Calculated properties

At the r2SCAN level, Rb2PtAu2 [Immm, no. 71] shows an average volume per atom of 28 A^3/atom.
At the DD-r²SCANH with spin-orbit coupling level, Sr2LuSbO6 [R-3] shows a calculated electronic band gap of 6.9 eV.
At the HSE06 level, potassium amide [P21/m, no. 11] shows a calculated minimum direct energy gap of 3.70 eV.
According to rev-vdW-DF2, Y3PbC [Pm-3m, no. 221] has a minimum optical phonon frequency ω_min at the Γ point (imaginary modes negative) of 88.44 cm-1.
According to phonons alone in PBEsol, at 300 K, La3AlCl3 [Pm-3m, no. 221] has an electron mean free path λ (300 K) of 18.4 nm.
According to r²SCAN+rVV10, KV2S4 [P2/m] (remark: the magnetic order is undecided) has a total magnetic moment per atom of 0.4 μ_B/atom.
According to r2SCAN, LiSrP [P-6m2, no. 187] has a total magnetic moment per atom of 0.0 μ_B/atom.
According to r2SCAN, TiMoBAs [P-3m1, no. 164] has an average volume per atom of 14 A^3/atom.
According to r²SCAN+rVV10, Sb2As2Se5I2 [C2, no. 5] has an average volume per atom of 30 A^3/atom.
At the MACE-MPA-0 (machine-learned potential) level, Ga5PSb4 [Imm2] (remark: without LO-TO splitting) shows a highest optical phonon frequency at Γ of 330 cm-1.
According to PBE, B2 ScAg [Pm-3m, no. 221] (remark: without LO-TO splitting) has a highest optical phonon frequency at Γ of 158 cm-1.
According to PBEsol, Cs3LiF4 [Pm-3m, no. 221] (remark: doubtful: the cell and its end members may not have kept one structure) has an alloy formation enthalpy from the Fm-3m parent compounds LiF and CsF of 268.8 meV per atom.
According to r2SCAN, HfTaC2 [P-3m1, no. 164] has a minimum optical phonon frequency ω_min at the Γ point (imaginary modes negative) of 45.76 cm-1, a ρph(300 K) in the ab plane of 39.57 μΩ-cm, a phonon contribution to the c-axis resistivity at 300 K of 27.33 μΩ-cm, an electron-phonon mass enhancement parameter λ of 0.786 and a mean free path of electrons at 300 K of 4.071 nm.
At the PBE+D4 level, 2H-SiC [P63mc] (+1.6% biaxial strain in the (11-20) plane, other dimensions held) shows a calculated electronic band gap of 2.2 eV. In experiments on unstrained SiC (2H, P63mc), the band gap is 3.3 eV (298 K, indirect, approximate).
According to r2SCAN, Sc2GaN3 [Immm, no. 71] has an average volume per atom of 11 A^3/atom.
At the r²SCAN+rVV10 level, Cu2TiTe3 [C2/m, no. 12] shows an average volume per atom of 23 A^3/atom. As measured, it has a volume of 23.34 Å³/atom (diffraction).
According to GW (G0W0@PBEsol), rock-salt PbSe [Fm-3m] has a calculated electronic band gap of 0.6 eV. Measurements on it find a band gap of 0.27 eV (approximate).
According to PBEsol, PtIn2 [Fm-3m, no. 225] has an average volume per atom of 22 A^3/atom. When it is measured, the volume is 21.48 Å³/atom (diffraction).
At the HSE06 level, ZnC2PH6Cl [P21/c, no. 14] shows a calculated electronic band gap of 4.3 eV.
According to r2SCAN, YScAl4 [F-43m, no. 216] has a ΔEf of -0.5 eV per atom.
According to PW91, RuCuNb2 [P4/mmm, no. 123] has a DOS within ~0.2 eV of EF of 0.843 states/eV per atom and an avg. Fermi velocity vF of 3.185 10⁵ m/s.
According to isotropic Eliashberg theory in PBEsol, Na2PdH4 [I4/mmm, no. 139] has an isotropic Migdal–Eliashberg critical temperature of 0.1 K.
According to r2SCAN, NiBe4Al [F-43m, no. 216] has a crystal density of 3.74 g/cm^3, a ΔE vs. competing phases of -46 meV per atom, a cohesion energy of 4.21 eV per atom and an electronic DOS g(EF) of 0.21 per eV per atom.
According to LDA, a neutral Se antisite on the Ga site (site 2 of 3) in InGa3TeSe3 [P3m1, no. 156] (under +2% of biaxial strain in the (0001) plane (on the ordered crystal's own axes), 32-atom cell, from the pure elements) (remark: doubtful: it includes the strain energy of another functional's geometry) has an E_form of 2.0 eV.
According to vdW-DF-C09, Ti2CGe MAX phase [P63/mmc, no. 194] has a DOS within ~0.2 eV of EF of 0.394 states/eV per atom.
According to DD-r²SCANH with spin-orbit coupling, barium oxide [R3m, no. 160] has a calculated electronic band gap of 4.4 eV. Experimentally, BaO (rocksalt, Fm-3m) has a band gap of 4.0 eV.
According to r²SCAN+rVV10, sodium peroxide [I41/a, no. 88] has a ΔEf of -1.1 eV per atom. When Na2O2 (P-62m) is measured, the formation enthalpy is -504.6 kJ/mol (298 K).
At the PET-OMat-S (machine-learned potential) level, Ta2NbCN2 [Amm2, no. 38] shows an average volume per atom of 12 A^3/atom.
At the r2SCAN level, Y2Mn3RuGe4 [P-4m2, no. 115] shows an average volume per atom of 18 A^3/atom.
At the optB88-vdW level, LaPdPb2 [P4/mmm, no. 123] shows an average volume per atom of 27 A^3/atom.
According to r2SCAN, KNa [Pm-3m, no. 221] (remark: doubtful: it includes the strain energy of another functional's geometry) has a mixing energy relative to Na and K in the Im-3m structure of 22.82 meV per atom.
At the SCAN level, delafossite silver indium oxide [R-3m, no. 166] (at 4 GPa) shows an average volume per atom of 14 A^3/atom. Measurements on AgInO2 (R-3m) at ambient pressure find a volume of 14.63 Å³/atom (diffraction).